crystal, space group, system, method, volume per atom [Å3/atom], measured
2H-CuCrO₂, -, -, r²SCAN+U+rVV10, 11, volume = 10.92 Å³/atom (diffraction)
Hf₂Co₂Ag, P4/mbm, -, vdW-DF3-opt2, 16, -
RuPb, Pm-3m, -, r²SCAN+SOC, 18, -
Pt₃Li₂, P3̄m1, -, r²SCAN+SOC, 14, -
Ca₂AsPS₆, R3, -1% (0001) biaxial strain, rVV10, 24, -
Fe₃Ir, Pmmn, -, r²SCAN, 13, -
Cr₄AgZnTe₈, F4̄3m, -, r²SCAN, 27, -
Ba2LaS3, P-3m1, -, DFT-LDA, 28, -